Table 4. Atomic electron affinity of some elements
Element	EA (eV)
cadmium (Cd)	unbound
indium (In)	0.38
tin (Sn)	1.11
antimony (Sb)	1.05